CaNaAs (P4/nmm, tetragonal) was studied in r²SCAN+rVV10, where its atomic volume equals 24.2 A^3/atom. Within PET-MAD-S 1.6 (machine-learned potential), NbTa₂SrC₆ (Cm, monoclinic) is found to have an incompressibility of 166 GPa. zircon-type europium(III) vanadate was studied in PBEsol, where its energy to promote an f electron to empty band states (Hubbard-I limit) equals 7.9 eV. CuInSnSe4 (I-4) was studied in r²SCAN+rVV10, where its D_calc equals 5.52 g/cm³, its ΔE vs. competing phases equals 14 meV/atom and its cohesive energy Ec equals 3.49 eV per atom. Measurements on CuInSnSe4 (tetragonal) find a density of 5.58 g/cm³ (calculated from X-ray cell). Within SCAN, In₆Ag₄Rb (P6̄m2, hexagonal) is found to have a density of states within about 0.4 eV of the Fermi energy of 0.301 states/eV per atom. V₁₂Sr₁₉O₄₉ (P3, trigonal) was studied in HSE06, where its calculated band-gap energy equals 3.25 eV. ZnAg₂SiS₄ (Pc, monoclinic) was studied in HSEsol, where its calculated band-gap energy equals 2.91 eV. In experiments on it, the optical gap is 3.28 eV (at an unstated temperature, by diffuse reflectance spectroscopy). Within PBEsol, V₃ZrO₈ (C2/m, monoclinic) (-2% axial strain in the [010] direction) is found to have a maximum first-shell Zr–neighbour separation r_max of 2.068 Å and a mean transverse normal strain of 0.717 %. Within PBEsol, RbAg2I3 (Cmcm) is found to have a static εr of 8.9. Lu2RuCF2 (Immm) was studied in r2SCAN, where its atomic volume equals 14.1 A^3/atom. Within r2SCAN, the (110) surface of Zn16S15F (I-43m) is found to have a surface energy of 0.49 J m⁻². RuLaSi₃ (I4mm, tetragonal) was studied in PBEsol, where its formation energy from the elements equals -0.77 eV per atom. Within r2SCAN, ThBaAt₆ (P2₁, monoclinic) is found to have a D_calc of 6.52 g/cm³ and a ΔE vs. competing phases of -1 meV/atom. Sb₃AsO₆ (P2₁, monoclinic) was studied in r²SCAN+rVV10, where its D_calc equals 5.33 g/cm³, its ΔE vs. competing phases equals 18 meV/atom and its cohesive energy Ec equals 4.26 eV per atom. NiK₂O₃ (Cmcm, orthorhombic) was studied in r2SCAN, where its D_calc equals 2.91 g/cm³, its ΔE vs. competing phases equals 65 meV/atom and its cohesive energy Ec equals 3.71 eV per atom. Within rev-vdW-DF2, LiB₃O₄F₂ (P4̄, tetragonal) is found to have a D_calc of 2.23 g/cm³ and a ΔE vs. competing phases of 160 meV/atom. Within r2SCAN, Mg3FeH6 (Cmcm) is found to have a magnetic moment per atom of 0.00 Bohr magnetons per atom. GaSe, doped with 10^17.5 cm⁻³ Zn, grown at 900 °C with anion share 1 was studied in VASP (PBEsol) (remark: in holes, at the solubility limit), where its base-10 logarithm of the doping limit per cm³ equals 18.22. Fe₅Ca₃O₁₂ (R3, rhombohedral) was studied in r²SCAN+U, where its magnetic moment per atom equals 0.60 Bohr magnetons per atom. barium metaniobate (BaNb₂O₆) (C2/m, monoclinic) was studied in r²SCAN+rVV10, where its static εr equals 26.5. Experiment gives BaNb2O6 (orthorhombic) a static permittivity of 30 (ceramic, at microwave frequency). Within PBEsol, AuPt (P4/mmm, tetragonal) is found to have an orientationally averaged ρλ figure of merit of 7.244 10⁻¹⁶ Ω m², a basal-plane ρλ of 6.710 10⁻¹⁶ Ω m², a bulk resistivity × MFP, c direction of 8.616 10⁻¹⁶ Ω m², a polycrystalline Poisson's ratio ν (Hill average) of 0.419, a polycrystalline longitudinal sound velocity of 3.692 km s⁻¹ and a transverse acoustic velocity vT in polycrystalline form of 1.377 km s⁻¹. AgHgSI (Pmma) was studied in r²SCAN+D4, where its magnetic moment per atom equals 0.00 Bohr magnetons per atom. MgB2O4 (R-3) was studied in HSE06, where its calculated direct band gap equals 7.98 eV. Within HSE06, GaLa₃O₆ (R3̄, rhombohedral) is found to have a calculated band-gap energy of 5.34 eV.